DFT results

r2SCAN+rVV10 run on Fm-3m K2SiF6(110) on F-43m TiPtSn(110) finished: ideal work of separation = 0.432 J/m², minimum distance across the interface d_min = 2.07 Å, interfacial dipole = -1.26 eV
r2SCAN+U run on Na2CuFeO4 in P2/m finished: energy above the hull (EAH) = 27 meV/atom, D_calc = 4.60 g/cm^3
DFT (PBEsol) run on PbPr2Sc2O7 in I4/mmm, #139 finished: D_calc = 6.957 g/cm^3, average nearest-neighbour interatomic distance = 2.141 Å, unit-cell parameter a = 4.009 Å, lattice parameter c = 20.52 Å, average of the 12 shortest interatomic distances from the Pb site = 2.986 Å
DFT (r2SCAN) run on ZnInPS in R3m, #160 finished: frequency of the most intense Raman mode = 181 cm-1, area fraction of the most intense Raman line in per cent = 34, scattering efficiency of the strongest Raman-active phonon = 610 ×10⁻⁹ per cm per sr, sum of the scattering efficiencies of all Raman lines = 1800 ×10⁻⁹ per cm per sr, average electronic contribution to the dielectric constant = 7.30
DFT (r2SCAN) run on YCuZn in P-62m, #189 finished: volume-normalized absorption cross section of a small nanosphere in water (400–700 nm) = 21 μm²/μm³, volume-normalized absorption cross section of a small nanosphere in water (700–1350 nm) = 6.5 μm²/μm³
GAM run on MgCo5Ga4 in P4/mmm, (101) surface, 11.2 Å film finished: highest spin magnetic moment among all atomic sites = 1.796 μB
r2SCAN+rVV10 run on HgS in Pmmn finished: volume per atom = 25 A^3/atom [experimental value: HgS (F-43m): volume 25.05 Å³/atom (diffraction)]
hybrid DFT (HSE06) run on ZnAl10O16 in R3m, Ni on Zn's site (remark: further charges may be stable) finished: charge-state transition level (+/0) referenced to the VBM = 1.30 eV, donor ionization energy (+/0) = 5.11 eV, acceptor ionization energy (0/−) = 5.19 eV, charge-state transition level (0/−) under the CBM = 1.22 eV